Calculated properties

- Mg2SiO4 [#36]: derived from diffusion Monte Carlo on cohesion (with LDA's fixed nodes) and from the RPA on formation and cohesion (on r²SCAN's orbitals) RPA underestimation of the cohesive energy 0.23 eV/atom
- Rb2NbF6 [P-3m1]: DFT-r2SCAN mean-field ordering temperature 7.3 K, Curie-Weiss temperature θCW -7.1 K, magnon band width 3.8 meV, maximum magnon velocity v_max 2.6 km/s, spin-wave velocity along the slowest direction 0.26 km/s
- NiCoMnO5(OH) [#31]: DFT-r2SCAN ΔHf -1.33 eV/atom
- ZnAl2O4 [#148]: r²SCAN0 V/N 11.9 Å³/atom; vs measured: ZnAl2O4 (Fd-3m): volume 9.44 Å³/atom (diffraction)
- ordered CsSr0.5Ca0.5H3 [#225]: DFT-r2SCAN lowest zone-center optical phonon frequency (negative if imaginary) 57.36 cm⁻¹
- MgSO4 [#63], H_i center, in the growth that favours it most: r²SCAN with HSE06 band edges energy of formation for net charge +1 with the electron chemical potential at the VBM -1.93 eV, energy of formation for net charge -1 with the electron chemical potential at the VBM 6.83 eV
- ScZr2Fe4Ge4 [Immm]: DFT-r2SCAN maximum integrated spin magnetization within an atomic sphere 2.45 μB, energy difference E_non-AM − EAM between the most stable non-altermagnetic and altermagnetic orders -133 meV per magnetic atom
- TiWC2 [#166]: DFT-r2SCAN N(EF) 0.29 per eV per atom
- RbFeAs2O7 [#2]: r²SCAN+U energy above the convex hull 0.0 meV per atom, density 4.10 g/cm³
- In2At3 [#141]: MVS calculated E_gap 0.00 eV
- Ga7BN8 [#8]: DFT-r2SCAN average total dielectric constant (electronic + ionic) 10.3, mean polar optical phonon energy 92 meV, mean phonon frequency 56 meV
- Rb2NaCeBr6 [#14]: r²SCAN+U Rb 4p PDOS per atom integrated over occupied states 6.0, band center ε_4p − E_VBM of occupied Rb states -10.36 eV, Ce 5d PDOS per atom integrated over occupied states 1.6, Ce 4f PDOS per atom integrated over occupied states 1.2, band center ε_4f − E_VBM of occupied Ce states -0.15 eV, Br 4p PDOS per atom integrated over occupied states 5.6
- Nb2Co3Ge [#194]: DFT-PBEsol N(E) within ~0.4 eV of EF 1.181 states/eV per atom
- La3Y2 [#166]: DFT-r2SCAN incompressibility 28 GPa
- Y3Mg2VS8 [R-3m]: DFT-r2SCAN mh* (ab plane) 8.3 m₀, hole effective mass along the c axis 6.8 m₀
- AgZnCr4Se8 [#216]: DFT-r2SCAN shortest Zn–Se distance 2.47 Å, shortest Cr–Se distance 2.51 Å, shortest Ag–Se distance 2.54 Å